Simulation summary

Q: What does r²SCAN give for IrZnGa [Pnma]?
A: The formation energy from the elements is -0.4 eV/atom.

Task: estimate the r²SCAN result for AgGaI4 [I-4].
Answer: mean atomic volume 41 Å3/atom

Task: estimate the HSE result for BaIn2O4 [P2/c].
Answer: calculated Eg^dir 3.72 eV
When BaIn2O4 (monoclinic, P21/c) is measured, the band gap is 2.8 eV (powder, diffuse reflectance).

Q: What does r2SCAN+rVV10 give for CsTlBr2 [Amm2]?
A: The D_calc is 5.40 g cm⁻³, the energy above the lowest-energy combination of other phases is 42 meV per atom and the cohesive energy Ec is 2.99 eV/atom.

Q: What does r2SCAN+rVV10 give for YMnSi [P4/nmm]?
A: The largest atomic magnetic moment is 3.56 μB, the net magnetization is 0.00 T, the magnitude of the spin polarization at the Fermi level is 0.0 % and the energy of the lowest non-ferromagnetic order relative to the ferromagnetic state is -173 meV per magnetic atom.

Task: estimate the r2SCAN+rVV10 result for KAgI2 [I-42d].
Answer: D_calc 4.49 g cm⁻³ and cohesive energy Ec 2.68 eV/atom

Task: estimate the r²SCAN result for zinc-blende BP [F-43m] (-1.5% biaxial strain in the (111) plane).
Answer: hole conductivity effective mass (directional harmonic mean) 0.265 m_0

Task: estimate the optB88-vdW result for rutile ZnF2 [P4_2/mnm].
Answer: calculated band gap Eg 3.5 eV
Experiment gives it a band gap of 7.0 eV.

Task: estimate the GGA-PBE result for Li2ZrN2 [P-3m1] (+0.8% biaxial strain in the (0001) plane).
Answer: hole conductivity effective mass (directional harmonic mean) 0.502 m_0

Task: estimate the GGA-PBEsol result for Ca3BN3 [P4/mmm] (-2.4% biaxial strain in the (001) plane).
Answer: softest optical mode frequency at q = 0 (negative if unstable) 104.8 1/cm

Q: What does GGA-PBEsol give for Cr3Si-type Nb3Sb?
A: The longitudinal sound velocity vl (polycrystalline) is 5.753 km/s, the polycrystalline shear wave velocity is 3.103 km/s and the Debye temperature from elastic constants is 393.9 K.
Experiment gives Nb3Sb (Pm-3n) a Debye temperature of 345 K (by calorimetry).

Q: What does PET-OMat, quasi-harmonic to first order, on a structure that the potential relaxed and DFT didn't give for Nd3MgO [Pm-3m]?
A: The αc (300 K, MLIP) is 12.3 ppm/K.

Task: estimate the r2SCAN, of the electrons alone result for Cs3Sn2Br7 [I4/mmm].
Answer: double refraction 0.436 and n 2.251

Q: What does r2SCAN, of the electrons alone, at long wavelengths give for NaLiSO4 [I-4]?
A: The n is 1.438 and the double refraction is 0.003.
When NaLiSO4 (trigonal 3m, P31c) is measured, the refractive index is 1.495 (along c).

Q: What does r2SCAN+U give for K4Ba3V4O15 [R-3m]?
A: The calculated Eg^dir is 4.00 eV.

Q: What does r²SCAN give for RhBe3 [I4/mmm]?
A: The D_calc is 5.68 g cm⁻³ and the total density of states (TDOS) at EF is 0.242 per eV per atom.

Q: What does PET-OMAD-S (machine-learned potential) give for rock-salt SrS (+3.6% [111] uniaxial strain)?
A: The mean atomic volume is 27 Å3/atom.
In the lab, unstrained SrS (Fm-3m) shows a volume of 27.26 Å³/atom (diffraction).

Q: What does r²SCAN give for Na3CoFeO4 [C2]?
A: The mean atomic volume is 12 Å3/atom.

Q: What does PET-OMat-S (machine-learned potential) give for a N-on-C substitution (N_C) (site 2 of 3) in ZrTa4C5 [R-3m] (1 out of 20)?
A: The substitution energy is -1.3 eV.

Task: estimate the r²SCAN result for CsFe(CO3)2 [R-3c].
Answer: largest atomic magnetic moment 3.96 μB, net magnetization 0.00 T and energy of the lowest non-ferromagnetic order relative to the ferromagnetic state -31 meV per magnetic atom

Task: estimate the SevenNet-l3i5 (machine-learned potential) result for RbSe3Cl [R3m] (remark: doubtful: it relaxed to a cell whose proportions differ from the given one's by over 8%).
Answer: softest optical mode frequency at q = 0 (negative if unstable) 23.16 1/cm

Task: estimate the GGA-PBEsol result for LaPt2 [Fd-3m] (at the lattice parameters of YPt2).
Answer: DOS near EF (about ±0.2 eV) 0.365 states/eV per atom, orientationally averaged unscreened plasma frequency 3.098 eV and direction-averaged ρλ 22.70 10⁻¹⁶ Ω m²

Q: What does GGA-PBEsol give for anatase TiO2 [I41/amd] (+2% biaxial strain in the (001) plane)?
A: The cell parameter a is 3.849 angstrom, the length of lattice vector c is 9.298 angstrom, the D_calc is 3.851 g cm⁻³, the mean nearest-neighbor separation is 1.958 angstrom, the minimum first-shell distance around O is 1.958 angstrom and the longest O–neighbour distance in the first coordination sphere is 1.963 angstrom.
Measurements on unstrained TiO2 (anatase, I41/amd) find a = 3.784, c = 9.507 Å and a density of 3830 kg/m³.

Q: What does r²SCAN give for ZnAu2O4 [I4_1/a]?
A: The mean atomic volume is 12 Å3/atom.